r2SCAN with HSE06 band edges run on half-Heusler TiCoSb [F-43m], As on Sb's site, in the growth that favours it most finished: formation energy E_f of the defect with charge 0 for a Fermi level at the top of the valence band = 0.22 eV
PBEsol run on CrTa2Ba3O9 [P-3m1], +2% uniaxial strain along [0001], other dimensions held finished: computed band-gap energy = 0.00 eV
r2SCAN+rVV10 run on InOCl (indium oxychloride) [Pmmn], at 300 K finished: 3rd-order/2nd-order force ratio in percent for thermal displacements with classical statistics = 17, percentage contribution of four-phonon processes to the scattering of heat-carrying phonons = 20, percentage contribution of tunneling to thermal conductivity = 1
r2SCAN+rVV10 with HSE06 band edges run on InRb6P3S14 [C2/c], interstitial H (H_i), in the growth that favours it most finished: formation energy E_f of the defect with charge +1 for a Fermi level at the top of the valence band = 0.07 eV, formation energy E_f of the defect with charge 0 for a Fermi level at the top of the valence band = 1.86 eV, formation energy E_f of the defect with charge -1 for a Fermi level at the top of the valence band = 3.73 eV
PBEsol run on Al5PAsSb3 [R3m] finished: polycrystalline transverse sound velocity = 2.909 km s⁻¹, θ_D from elastic constants = 325.3 K
r2SCAN run on InZn3Sr2Ge4 [P-4m2] finished: imaginary part of the interband dielectric function at 0.5 eV = 15, imaginary part of the interband dielectric function at 0.75 eV = 9.8, imaginary part of the interband dielectric function at 1 eV = 10, imaginary part of the interband dielectric function at 1.25 eV = 12, imaginary part of the interband dielectric function at 1.5 eV = 16, imaginary part of the interband dielectric function at 2 eV = 23
r2SCAN+rVV10 run on Ce2PICl [P3m1] finished: shortest Ce–Cl bond length = 2.91 Å, shortest Ce–P bond length = 2.91 Å, shortest Ce–I bond length = 3.23 Å
OFR2 run on Zr3PdZn2 [P4/mmm], neutral Pd vacancy, 24-atom cell, from the pure elements (remark: doubtful: it includes the strain energy of another functional's geometry) finished: E_f = 2.28 eV
r2SCAN run on Al2NiTi3N [Fd-3m] finished: average Ti Bader charge = 1.30 e, average Ni Bader charge = -3.29 e, average Al Bader charge = 0.66 e, average N Bader charge = -1.92 e
r2SCAN run on AlY4Sb [F-43m] finished: density of states at the Fermi energy = 0.47 per eV per atom
r2SCAN run on Sc2HfB6 [P6/mmm] finished: density of states at the Fermi energy = 0.24 per eV per atom
r2SCAN's bands fitted to HSE06's (with spin-orbit coupling) run on BiTe4I [P3m1], temperature: 600, bands: hse06, carriers: holes, doping: 19 finished: input bandgap (HSE06+SOC) = 0.36 eV
r2SCAN with HSE06 band edges run on ZnTiB2O6 [P21/c], O vacancy (V_O), site 4e at 0.06 0.67 0.9 (remark: further charges may be stable) finished: free-to-bound emission linewidth at 300 K (hole capture in charge state +1) = 0.57 eV
HSE06 run on (0 0 1) RuOF2 surface [Immm], top layer F, then RuO, from the bulk band edges finished: surface electron affinity = 5.68 eV
r2SCAN run on ZnBaAs2O7 [P21/c] finished: C46 = -9.0 GPa
r2SCAN run on GaNiHf4 [I422] finished: magnitude of the Ni quadrupole coupling constant = 2.17 MHz, frequency of the uppermost Ni NQR line = 1.08 MHz, main component V_zz of the EFG tensor at Ga = 7.11 ×10²¹ V/m², EFG asymmetry parameter η at the Ga site = 0.00, magnitude of the Ga quadrupole coupling constant = 29.4 MHz, frequency of the uppermost Ga NQR line = 14.7 MHz
r2SCAN and r2SCAN+rVV10 run on GeSi2As3 [C2/m] finished: ε(0) = 10.9
r2SCAN run on SnRh6Sb [Fm-3m] finished: unscreened Drude ħω_p = 3.92 eV, lowest plasmon frequency = 18.71 eV, solar absorptance α_s (opaque) = 37 %, visible light transmittance of a 10 nm film = 12 %, average interband dielectric loss factor ε″ over the 800–2500 nm band = 38
r2SCAN with independent particles and HSE06's gap, at 589 nm run on spinel zinc indate, gap: HSE06, wavelength: 589, thickness: 500 finished: refractive index n at 589 nm (below the direct band gap) = 2.001, refractive-index anisotropy Δn at 589 nm (when below the direct energy gap) = 0.000
revPBE run on cerussite (lead carbonate) [Pnma] finished: atomic volume = 14.8 Å³ per atom; vs expt.: volume = 13.54 Å³/atom (diffraction)
HSE06 run on Mg3SnC4O12 [R32] finished: computed band-gap energy = 5.20 eV
r2SCAN run on Zn3NiSr4 [Pm] (remark: the magnetic order is undecided) finished: maximum local magnetic moment = 0.06 μ_B, magnetization = 0.00 T, Fermi-level spin polarization magnitude = 4 %
r2SCAN run on Ag2Mn [C2/m], +0.5% biaxial strain in the (010) plane finished: density of states N(E) averaged over approximately E_F ± 0.2 eV = 0.411 states/eV per atom, largest on-site spin moment = 4.135 μ_B
r2SCAN+rVV10 run on Mn2CrS6 [C2/m] (remark: has imaginary modes; without LO-TO splitting) finished: highest Γ-point phonon frequency = 360 cm^-1
r2SCAN run on WSb2O6 [P21], at 600 K finished: 3rd-order/2nd-order force ratio in percent for thermal displacements with classical statistics = 20, percentage contribution of four-phonon processes to the scattering of heat-carrying phonons = 15, percentage contribution of tunneling to thermal conductivity = 38
r2SCAN+rVV10 with HSE06 band edges run on SnAg2Se2S [Cmc21], S-on-Se antisite (S_Se), in the growth that favours it most finished: ΔH_f (E_F = E_VBM + E_g/2) = 0.07 eV
r2SCAN run on FrPdAtO6 [P312] finished: formation energy = -0.57 eV atom⁻¹
r2SCAN run on AlGaHf [Pmma] finished: formation energy = -0.37 eV atom⁻¹
SCAN0 run on NaInGeO4 [I-4] finished: computed band-gap energy = 5.12 eV
r2SCAN run on Al4BaO7 [C2/c] finished: C46 = -0.4 GPa
r2SCAN+U run on RbPuAs2O8 [C2/m] finished: convex hull distance ΔE_hull = 62 meV atom⁻¹, crystal density = 4.63 g/cc
r2SCAN run on Cu3Au-type NiPt3, +6.75% shear strain between [110] and [001] finished: lowest zone-center optical phonon frequency (negative if imaginary) = 103.1 cm^-1